Simulation summary

We ran B3LYP on SrBaK2I6 (C2/m, No. 12) and found that its calculated band gap is 5.03 eV.

We ran HSE06 on GeV(BO3)2 (R-3) and found that its calculated least direct gap is 3.23 eV.

When I4/mcm AgAuF4(101) on I-42d CuInS2(101), fit 2 is calculated with r²SCAN+rVV10 with HSE06 band edges, the valence offset (film less substrate) is -1.05 eV and the conduction offset (film less substrate) is 0.0586 eV.

When W2Nb (Cmmm) is calculated with PBEsol, the calculated band gap is 0.00 eV.

We ran LDA on a neutral Cd-on-Zn antisite (site 2 of 2) in CdSnZn2O4 (Pm) (32-atom cell) (remark: doubtful: a label or description may not fit the structure that was computed) and found that its calculated widest gap near the Fermi level is 0.541 eV and its calculated gap between filled and empty levels is 0.541 eV.

We ran r2SCAN on WCuBa2O6 (I4/mmm, No. 139) and found that its Neel temperature is 48 K, its mean field temperature is 101 K, its Curie Weiss temperature is -97 K, its magnon bandwidth is 57 meV and its fastest magnon speed is 47 km/s. In experiments on WCuBa2O6 (I4/m), the Néel temperature is 28 K (by muon spin rotation, on a powder).

When a S vacancy in InAgSeS (Cc, No. 9) (at the allowed chemical potentials that minimize its formation energy) is calculated with r²SCAN+rVV10 with HSE06 band edges, the formation energy with Fermi level in mid gap is 1.46 eV.

When Mg3Cu8Ag (P3m1) is calculated with r2SCAN, the plasma frequency is 6.27 eV, the rms Fermi velocity is 7.71 ×10⁵ m/s, the resistivity times mean free path is 10.3 ×10⁻¹⁶ Ω m², the lowest plasma frequency is 6.01 eV, the highest plasma frequency is 6.74 eV and the resistivity times mean free path along best axis is 9.35 ×10⁻¹⁶ Ω m².

When Mg3Cu4Al (P4/mmm) is calculated with PBEsol, the lowest optical phonon at the zone centre (negative if imaginary) is 88.19 cm⁻¹, the resistivity from phonons at 300 K (in the basal plane) is 5.970 μΩ cm, the resistivity from phonons at 300 K (along c) is 6.867 μΩ cm, the electron-phonon coupling constant λ is 0.311 and the electrons' mean free path at 300 K is 16.80 nm.

When Ni2CoP2O8 (P21, No. 4) is calculated with r²SCAN+U, the largest spin moment within a sphere is 2.60 μB, the mean spin splitting in the top 1 eV of filled states is 0.027 eV, the mean spin splitting in the bottom 1 eV of empty states is 0.006 eV and the best other order less best altermagnet is 0.5 meV per magnetic atom.

We ran r2SCAN on InTiC (P3m1, No. 156) and found that its volume is 14.7 Å³ per atom.

When SnHgAg2Te2S2 (C2, No. 5) is calculated with r²SCAN+SOC (remark: The undoped crystal's own electrons and holes change the coefficient by 10 μV/K or more up to 10¹⁸ per cm³ at 300 K, up to 10¹⁹ at 600 K and up to 10²⁰ at 900 K, and the second set's often at heavier doping and lower temperature too. Those values, of which some even have their sign reversed, hang on the gap, and on giving electrons and holes the same relaxation time. r2SCAN usually makes a gap too narrow. HSE06 gives these bands a gap of 0.58 eV), the undoped Seebeck coefficient with scattering by density of states (300 K) is -302 μV/K, the undoped Seebeck coefficient with scattering by density of states (600 K) is -147 μV/K and the undoped Seebeck coefficient with scattering by density of states (900 K) is -98 μV/K.

When a Sb vacancy in antimony trisulfide (Sb2S3) (C2/m, No. 12) (most favourable growth environment for this defect, position 4i, (x, y, z) = (0.13, 0, 0.49)) is calculated with r²SCAN+rVV10 with HSE06 band edges, the formation energy with Fermi level at valence band top (charge +1) is 0.38 eV, the formation energy with Fermi level at valence band top (charge -1) is 2.11 eV and the formation energy with Fermi level at valence band top (charge -3) is 3.29 eV.

When 4H-SiC (0001) with a SrSi overlayer is calculated with r2SCAN, the interface energy is 1.85 J/m².

We ran PBEsol on B4 magnesium sulfide and found that its hole mass (harmonic mean over directions) is 0.679 m_e.

We ran r2SCAN on SrBaP2O7 (Pnma, No. 62) and found that its field gradient Vzz (Ba) is -5.91 ×10²¹ V/m², its field gradient's asymmetry (Ba) is 0.04, its quadrupole coupling size (Ba) is 33.7 MHz, its highest NQR line (Ba) is 16.9 MHz, its field gradient Vzz (Sr) is -4.76 ×10²¹ V/m² and its field gradient's asymmetry (Sr) is 0.05.

We ran PBEsol on MoCr3Nb2 (R-3m, No. 166) (-0.5% equibiaxial strain in (0001)) and found that its lowest optical phonon at the zone centre (negative if imaginary) is 157.8 cm⁻¹.

We ran r²SCAN+SOC on In2ScNaBr6 (R3, No. 146) and found that its valence spin splitting is 0.00 meV, its valence spin splitting coefficient α is 0.06 eV Å and its conduction spin splitting is 0.00 meV.

We ran r2SCAN on Ga7Ni5Ca (Imm2, No. 44) and found that its mean Bader charge (Ca) is 1.33 e, its mean Bader charge (Ni) is -0.39 e and its mean Bader charge (Ga) is 0.09 e.

We ran r2SCAN on RbLuF4 (Cmcm) and found that its electrons per atom (filled shells, Rb 4p) is 6.0, its band centre from the valence band top (filled shells, Rb 4p) is -7.28 eV, its electrons per atom (filled shells, Lu 5d) is 1.0, its band centre from the valence band top (filled shells, Lu 5d) is -2.82 eV, its electrons per atom (filled shells, Lu 4f) is 14 and its band centre from the valence band top (filled shells, Lu 4f) is -0.56 eV.

When Ir4NiLa2P3 (P-4m2, No. 115) is calculated with r2SCAN, the quadrupole coupling size (Ni) is 4.75 MHz and the highest NQR line (Ni) is 2.38 MHz.

When Sc4SiTe3 (R-3m) is calculated with r2SCAN, the density is 5.03 g/cm³, the energy above competing phases is 57 meV/atom, the cohesive energy is 4.63 eV/atom and the states at Fermi level is 0.46 per eV per atom.

We ran r2SCAN on Al3Rh2Ba (Cmcm, No. 63) and found that its shear modulus is 46.6 GPa, its Young's modulus is 121 GPa, its Poisson ratio is 0.30, its density is 5.97 g/cm³, its hydrostatic bulk modulus is 97.6 GPa and its universal anisotropy index is 0.80.

We ran r²SCAN+rVV10 on Ag4IBr3 (I-42m) and found that its mean Bader charge (Ag) is 0.45 e, its mean Bader charge (I) is -0.31 e and its mean Bader charge (Br) is -0.49 e.

When VNb2B2 (P4/mbm, No. 127) is calculated with r2SCAN, the shear modulus is 192 GPa, the Young's modulus is 460 GPa, the Poisson ratio is 0.20, the density is 7.30 g/cm³, the hydrostatic bulk modulus is 257 GPa and the universal anisotropy index is 0.05.

When Ag2SrSiSe2S2 (C2, No. 5) is calculated with r2SCAN, the field gradient Vzz (Sr) is -3.24 ×10²¹ V/m², the field gradient's asymmetry (Sr) is 0.43, the quadrupole coupling size (Sr) is 23.9 MHz, the highest NQR line (Sr) is 3.92 MHz, the field gradient Vzz (Si) is -1.17 ×10²¹ V/m² and the field gradient's asymmetry (Si) is 0.07.

When CB electrons in KSb4F13 (I4/m, No. 87) is calculated with HSE06+SOC, the Seebeck coefficient at 900 K (doping 1e+18 per cm³) is -742 μV/K, the Seebeck coefficient at 900 K (doping 1e+19 per cm³) is -543 μV/K, the Seebeck coefficient at 900 K (doping 1e+20 per cm³) is -345 μV/K and the Seebeck coefficient at 900 K (doping 1e+21 per cm³) is -152 μV/K.

We ran HSE06+SOC on HfCu2S3 (P21/m, No. 11) and found that its undoped carriers of each sign (900 K) is 3.4e+16 per cm³.

When NpKN2 (C2/m, No. 12) is calculated with r²SCAN shifted to the HSE06 gap, the refractive index at long wavelengths is 2.26, the electronic permittivity is 5.11, the refractive index at 589 nm is 2.37, the birefringence at long wavelengths is 0.624, the birefringence at 589 nm is 0.699 and the Abbe number is 11.

We ran r2SCAN on a random alloy of Sc2S2.65Se0.35 (Fddd) and found that its mean nearest neighbour distances (Sc–S) is 2.58 Å and its mean nearest neighbour distances (Sc–Se) is 2.68 Å.

When a 2D slab of BiSb2GaTe6 (Cm, No. 8) (3-layer-thick film) is calculated with PBEsol+D3(BJ) (remark: doubtful), the surface ionization energy is 4.79 eV.

When TeSe2 (P-3m1) is calculated with r²SCAN+rVV10, the energy above hull is 12 meV/atom, the cohesive energy is 2.64 eV/atom, the density is 5.76 g/cm³ and the formation energy with spin-orbit coupling is 0.009 eV/atom.